Calculated properties

Formula, Symmetry, Case, experiment, Theory, Remark, Volume [Å³/atom]
Ca2HgZnSe4, I-42m, -, -, r2SCAN+rVV10, -, 29.9
NiTi4S8, R-3m, -, -, DFT-r2SCAN, -, 18.4
Si7C, P-43m, -, -, DFT-r2SCAN, -, 17.3
CaAu4ZnIn2, R-3m, -, -, DFT-r2SCAN, -, 20.5
Ir0.492Ag0.508, Fm-3m, randomly mixed alloy, -, DFT-r2SCAN, -, 15.6
Ba2SbCl, R-3m, -, -, DFT (LDA), -, 36.2
RbAu3Te2, P-3m1, -, -, DFT (LDA), doubtful: it relaxed to a cell whose proportions differ from the given one's by over 8%, 30.3
scandium indium vanadium oxide ScIn2VO6, R3, -, -, r2SCAN+U, -, 11.8
NbSn2 intermetallic, Fddd, +0.8% isotropic strain within the (001) plane, unstrained NbSn2 (Fddd): volume 22.12 Å³/atom (diffraction), PET-OMat-S (machine-learned potential), -, 23.1
L12 Fe3Pt, -, -, volume 12.97 Å³/atom (diffraction), DFT-PBEsol, -, 12.4
Pb2SiO4, Pnma, at 2.5 GPa, Pb2SiO4 (C2) at ambient pressure: volume 16.01 Å³/atom (diffraction), DFT-PBEsol, -, 14.2
nickel silver tin antimonide Ni4AgSn2Sb, I4/mmm, -, -, HISS, -, 16.8
PtAg intermetallic, Pmmn, -, -, DFT-r2SCAN, -, 16.2
Sc5RhAu4 intermetallic, P4/mmm, -, -, DFT-PBEsol, -, 18.3
barium bismuth oxide Ba2Bi2O5, P2_1/c, -, -, SCAN, -, 18.7
Rb2Ni3Se4, Fmmm, -, -, r2SCAN+rVV10, -, 24.0